{"compound": "Pt2MoZr3Si3", "space_group": "Amm2", "method": "GGA-PBEsol", "lowest optical phonon at the zone centre (negative if imaginary) [cm⁻¹]": 87.99}
{"compound": "ScRb2O6Cl", "space_group": "Fm-3m", "method": "MACE-MPA-0 (machine-learned potential)", "lowest optical phonon at the zone centre (negative if imaginary) [cm⁻¹]": -455.2}
{"compound": "WTaGe2Si2", "space_group": "Cmmm", "method": "GGA-PBEsol", "lowest optical phonon at the zone centre (negative if imaginary) [cm⁻¹]": 121.6, "electron-phonon coupling constant λ": 0.226, "electrons' mean free path at 300 K [nm]": 14.31}
{"compound": "ZnMgLi2Sb2", "space_group": "P-4m2", "method": "PET-OMat-S (machine-learned potential)", "lowest optical phonon at the zone centre (negative if imaginary) [cm⁻¹]": 57.64}
{"compound": "InSc3Sr2O8", "space_group": "Cm", "method": "B3LYP", "lowest optical phonon at the zone centre (negative if imaginary) [cm⁻¹]": 78.15}
{"compound": "Al2GaP3", "space_group": "P3m1", "system": "-2.4% biaxial strain in the (0001) plane", "method": "GGA-PBEsol", "lowest optical phonon at the zone centre (negative if imaginary) [cm⁻¹]": 78.82, "mean lattice thermal conductivity at 300 K [W/(m K)]": 44.84, "lattice thermal conductivity across the c axis at 300 K [W/(m K)]": 50.07, "lattice thermal conductivity along the c axis at 300 K [W/(m K)]": 34.36, "mean lattice thermal conductivity at 300 K with a single isotope of each element [W/(m K)]": 46.01}
{"compound": "wurtz-stannite CdAg2SiS4", "system": "+3.6% shear strain between [010] and [100]", "method": "GGA-PBEsol", "lowest optical phonon at the zone centre (negative if imaginary) [cm⁻¹]": 33.20}
{"compound": "BaSI", "space_group": "Immm", "method": "r²SCAN", "lowest optical phonon at the zone centre (negative if imaginary) [cm⁻¹]": 43.06, "mean electronic relative permittivity": 3.627, "long-wavelength refractive index (mean over directions)": 1.905}
{"compound": "NbCoNiAl", "space_group": "F-43m", "method": "GGA-PBEsol", "lowest optical phonon at the zone centre (negative if imaginary) [cm⁻¹]": 109.9}
{"compound": "titanium monosulfide", "space_group": "P63/mmc", "method": "GGA-PBEsol", "lowest optical phonon at the zone centre (negative if imaginary) [cm⁻¹]": 255.5}
{"compound": "Ca4N2ClI", "space_group": "R-3m", "system": "+1.2% biaxial strain in the (11-20) plane", "method": "r²SCAN", "lowest optical phonon at the zone centre (negative if imaginary) [cm⁻¹]": 60.49}
{"compound": "SnPbS3", "space_group": "C2/m", "method": "SevenNet-l3i5 (machine-learned potential)", "lowest optical phonon at the zone centre (negative if imaginary) [cm⁻¹]": -49.16}
{"compound": "YSc2S3", "space_group": "P-3m1", "method": "WC", "lowest optical phonon at the zone centre (negative if imaginary) [cm⁻¹]": 137.1}
{"compound": "L12 AgPt3", "space_group": "Pm-3m", "system": "+2.4% biaxial strain in the (001) plane", "method": "SevenNet-l3i5 (machine-learned potential)", "lowest optical phonon at the zone centre (negative if imaginary) [cm⁻¹]": 85.04}
{"compound": "GaZnY", "space_group": "P63mc", "method": "HSE", "lowest optical phonon at the zone centre (negative if imaginary) [cm⁻¹]": 111.7}
{"compound": "HfTiS4", "space_group": "C2/c", "system": "on the lattice of HfZrS4", "method": "rVV10", "lowest optical phonon at the zone centre (negative if imaginary) [cm⁻¹]": -53.55}
{"compound": "AlCuMo", "space_group": "Imma", "method": "MACE-MPA-0 (machine-learned potential)", "lowest optical phonon at the zone centre (negative if imaginary) [cm⁻¹]": 63.28}
{"compound": "Pb3AuBa", "space_group": "I4mm", "method": "PET-OMat-S (machine-learned potential)", "remark": "doubtful: it relaxed to a cell whose proportions differ from the given one's by over 8%", "lowest optical phonon at the zone centre (negative if imaginary) [cm⁻¹]": 16.69}
{"compound": "SrCs2F4", "space_group": "I4/mmm", "method": "PET-OMAD-S+D3(BJ) (machine-learned potential)", "lowest optical phonon at the zone centre (negative if imaginary) [cm⁻¹]": 17.55}
{"compound": "VGeBi", "space_group": "I4mm", "method": "GGA-PBEsol", "lowest optical phonon at the zone centre (negative if imaginary) [cm⁻¹]": 78.87}
{"compound": "Ruddlesden-Popper strontium orthotitanate", "space_group": "I4/mmm", "system": "+1.5% shear strain between [001] and [110]", "method": "r²SCAN", "lowest optical phonon at the zone centre (negative if imaginary) [cm⁻¹]": 118.3, "mean lattice thermal conductivity at 300 K [W/(m K)]": 6.375, "lattice thermal conductivity across the c axis at 300 K [W/(m K)]": 6.886, "lattice thermal conductivity along the c axis at 300 K [W/(m K)]": 5.354, "mean lattice thermal conductivity at 300 K with a single isotope of each element [W/(m K)]": 6.400, "expt.": "Sr2TiO4 (I4/mmm): thermal conductivity 2.9 W/(m K) (film, 200 nm, along c, 295 K, time-domain thermoreflectance)"}
{"compound": "MnAg2GeSe4", "space_group": "I-42m", "method": "GGA-PBEsol", "lowest optical phonon at the zone centre (negative if imaginary) [cm⁻¹]": 33.20}
{"compound": "Sr2NF", "space_group": "R-3m", "method": "GGA-PBEsol", "lowest optical phonon at the zone centre (negative if imaginary) [cm⁻¹]": 107.1, "mean electronic relative permittivity": 4.757, "mean linear thermal expansion coefficient at 300 K [10⁻⁶/K]": 21.30, "thermal expansion coefficient across the c axis at 300 K [10⁻⁶/K]": 17.30, "thermal expansion coefficient along the c axis at 300 K [10⁻⁶/K]": 29.32, "mean Grüneisen parameter at 300 K": 1.843}
{"compound": "Nb3Ta4", "space_group": "I4/mmm", "method": "r²SCAN", "lowest optical phonon at the zone centre (negative if imaginary) [cm⁻¹]": 42.63}
{"compound": "PbCu2Te3", "space_group": "Imm2", "method": "rev-vdW-DF2", "remark": "doubtful: the pseudopotential, basis or grid may have caused an error", "lowest optical phonon at the zone centre (negative if imaginary) [cm⁻¹]": 47.49}
{"compound": "Mg6GeO8", "space_group": "Fm-3m", "method": "r²SCAN", "lowest optical phonon at the zone centre (negative if imaginary) [cm⁻¹]": 212.5, "mean lattice thermal conductivity at 300 K [W/(m K)]": 15.84, "mean lattice thermal conductivity at 300 K with a single isotope of each element [W/(m K)]": 16.31}
{"compound": "Nb2Pt", "space_group": "I4/mcm", "system": "at 9 GPa", "method": "r²SCAN", "lowest optical phonon at the zone centre (negative if imaginary) [cm⁻¹]": 89.20}
{"compound": "PdFeP", "space_group": "P4/nmm", "method": "GGA-PBEsol", "lowest optical phonon at the zone centre (negative if imaginary) [cm⁻¹]": 77.88, "reflectance at 589 nm [%]": 51.73, "refractive index at 193 nm": 2.036, "extinction coefficient at 193 nm": 1.550}
{"compound": "Pd2Re", "space_group": "Cmcm", "system": "on the lattice of ReNi2", "method": "HSE", "lowest optical phonon at the zone centre (negative if imaginary) [cm⁻¹]": 156.3}
{"compound": "In2ScYN4", "space_group": "R3m", "method": "GGA-PBEsol", "lowest optical phonon at the zone centre (negative if imaginary) [cm⁻¹]": 88.48, "mean electronic relative permittivity": 10.00, "long-wavelength refractive index (mean over directions)": 3.162}
{"compound": "Al5N2P2Sb", "space_group": "R3m", "system": "+1.5% uniaxial strain along [11-20]", "method": "GGA-PBEsol", "lowest optical phonon at the zone centre (negative if imaginary) [cm⁻¹]": 41.93}
{"compound": "half-Heusler BiRhZr", "method": "GGA-PBEsol", "lowest optical phonon at the zone centre (negative if imaginary) [cm⁻¹]": 160.9, "birefringence (extraordinary less ordinary index)": 0.000}